Q: What does HSE06 hybrid DFT give for Mg3CdS4 [R-3m]?
A: The magnetic moment is 0.00 μB/atom.

Q: What does DFT (PBEsol) give for RuRh [P-3m1]?
A: The volume is 13.4 Å³/atom.

Q: What does r2SCAN meta-GGA give for LiBa2(BO3)F2 [Pmc2_1]?
A: The magnetic moment is 0.00 μB/atom.

Q: What does r2SCAN meta-GGA give for SrMg [Pm-3m]?
A: The calculated band gap is 0.00 eV.

Q: What does DFT (PBEsol) give for the neutral Hf vacancy (VHf) in rutile HfO2 [P4_2/mnm] (in the oxygen-rich limit, using a cell of 24 atoms) (remark: doubtful)?
A: The formation energy is 6.79 eV.

Task: estimate the SevenNet-l3i5 (machine-learned potential) result for a neutral native O interstitial (O_i) in InGaZnO4 [Imma] (28-site supercell, all Δμ = 0 relative to the elemental phases).
Answer: formation energy 1.68 eV

Task: estimate the r2SCAN meta-GGA result for RbAlTiO4 [I-4].
Answer: formation energy -3.05 eV/atom

Q: What does r²SCAN+rVV10 give for CsNp2Se6 [C2/m]?
A: The density is 6.46 g/cm³, the energy above competing phases is -29 meV/atom, the cohesive energy is 4.38 eV/atom and the states at Fermi level is 0.35 per eV per atom.

Q: What does the Bethe-Salpeter equation (on r²SCAN's bands) give for wolframite-type ScNbO4?
A: The binding energy of the lowest singlet exciton by the Bethe-Salpeter equation is 0.811 eV, the height of the first bright exciton above the lowest singlet is 96 meV, the total oscillator strength of the first bright exciton is 0.38 per nm³, the best-polarised oscillator strength of the first bright exciton is 1.2 per nm³ and the height of the lowest singlet exciton above the lowest triplet is 93.7 meV.

Q: What does r²SCAN+rVV10 give for SnGeS2 [Pmc2_1]?
A: The magnetic moment is 0.00 μB/atom.

Q: What does DD-r²SCANH with spin-orbit coupling give for CsLuMo2O8 [P-3m1]?
A: The excess of the least direct gap over the band gap by DD-r2SCANH is 0.00 eV.

Q: What does DFT (PBE) give for CsRu2P2 [I4/mmm]?
A: The magnetic moment is 0.00 μB/atom.

Task: estimate the r2SCAN meta-GGA result for NaMn2As2 [I4/mmm].
Answer: formation energy -0.55 eV/atom

Task: estimate the SevenNet-0 (machine-learned potential) result for ZrHf5N6 [C2/m].
Answer: shear modulus (Hill average) 93.03 GPa, Young's modulus (Hill average) 250.8 GPa, Poisson's ratio (Hill average) 0.348, longitudinal speed of sound in a polycrystal 5.642 km/s, transverse speed of sound in a polycrystal 2.724 km/s and elastic Debye temperature 400.6 K

Q: What does r2SCAN meta-GGA give for RhBC3N3 [C2/m] (nonmagnetic calculation)?
A: The volume is 12.0 Å³/atom.

Task: estimate the r²SCAN+U result for Y2FeMoO7 [Imma].
Answer: formation energy -2.85 eV/atom

Q: What does HSE06 hybrid DFT give for Na2Zn(N3)4 [C2/m]?
A: The calculated band gap is 4.04 eV.

Task: estimate the r2SCAN meta-GGA result for Cu7Sb [P4/mmm].
Answer: density 9.13 g/cm³, cohesive energy 3.66 eV/atom and states at Fermi level 0.263 per eV per atom

Task: estimate the DFT (PBEsol) result for SnSi3O8 [Immm].
Answer: bulk modulus 256 GPa

Task: estimate the HSE06 hybrid DFT result for Al2O3 [Pbcn].
Answer: volume 8.3 Å³/atom
Measurements on Al2O3 (R-3c) find a volume of 8.47 Å³/atom (diffraction).

Task: estimate the DFT (PBEsol) result for CdTe (at 4.5 GPa).
Answer: elastic constant C44 17.61 GPa, Poisson's ratio (Hill average) 0.410, longitudinal speed of sound in a polycrystal 3.505 km/s, transverse speed of sound in a polycrystal 1.368 km/s and elastic Debye temperature 146.4 K
Experiment gives CdTe (F-43m) a C44 of 20.2 GPa (at room temperature, on a single crystal). Experiment gives CdTe (F-43m) at ambient pressure a Debye temperature of 160 K (calorimetric, limit T to 0 K). Experiment gives CdTe (zincblende, F-43m) at ambient pressure a Poisson's ratio of 0.41, a longitudinal speed of sound of 3.4 km/s (300 K) and a transverse speed of sound of 1.7 km/s (300 K).

Task: estimate the r²SCAN+rVV10 result for Sr2NbMoO6 [P2_1/c].
Answer: density 5.94 g/cm³ and cohesive energy 6.35 eV/atom

Q: What does DFT (PBEsol) give for delafossite AgInO2?
A: The volume is 14.6 Å³/atom.
Experiment gives AgInO2 (R-3m) a volume of 14.63 Å³/atom (diffraction).

Q: What does r2SCAN meta-GGA give for LaCo3Ni2 [P6/mmm]?
A: The volume is 14.3 Å³/atom.